formula & space group & functional & cell volume per atom [Å³/atom] & measured \\
\hline
HfTiNb & P-3m1 & DFT (r2SCAN) & 19.2 & - \\
monoclinic magnesium tin bismuth arsenide Mg$_{2}$Sn$_{4}$Bi$_{3}$As & Cm & DFT (r2SCAN) & 29.4 & - \\
MgLi2SiS2Se2 & C2 & hybrid DFT (HSE06) & 21.6 & - \\
LiAg5F8 & C2 & DFT (r2SCAN) & 13.2 & - \\
orthorhombic yttrium zinc telluride Y$_{4}$ZnTe$_{3}$ & Cmmm & r2SCAN+rVV10 & 28.2 & - \\
monoclinic indium tantalum oxide In$_{2}$TaO$_{5}$ & C2/c & DFT (r2SCAN) & 13.2 & - \\
tetragonal SnS$_{2}$ (stannic sulfide) & I$\bar{4}$2d & hybrid DFT (HSE06) & 29.7 & - \\
C6H8N4O4 & Cc & r2SCAN+rVV10 & 8.7 & volume 9.28 Å³/atom (290 K, diffraction) \\
tetragonal K$_{2}$TeBr$_{4}$I$_{2}$ & I4/m & DFT-LDA & 32.6 & - \\
orthorhombic CaAu$_{10}$Zn$_{2}$ intermetallic & Fmmm & DFT (r2SCAN) & 18.4 & - \\
trigonal ZnTiTeO$_{6}$ & P$\bar{3}$1c & DFT (r2SCAN) & 11.1 & - \\
triclinic lithium vanadium oxide Li$_{2}$V$_{3}$O$_{6}$ & P1 & r2SCAN+U & 9.7 & - \\
Ta2W3Mo2 & R-3m & DFT (r2SCAN) & 16.3 & - \\
cubic lanthanum magnesium telluride La$_{6}$MgTe$_{8}$ & Fm$\bar{3}$m & r2SCAN+rVV10 & 35.3 & - \\
Ba2GaSe4 & P21/c & r2SCAN+rVV10 & 30.4 & - \\
orthorhombic ruthenium diboride & - & DFT (PBEsol) & 8.8 & volume 8.97 Å³/atom (diffraction) \\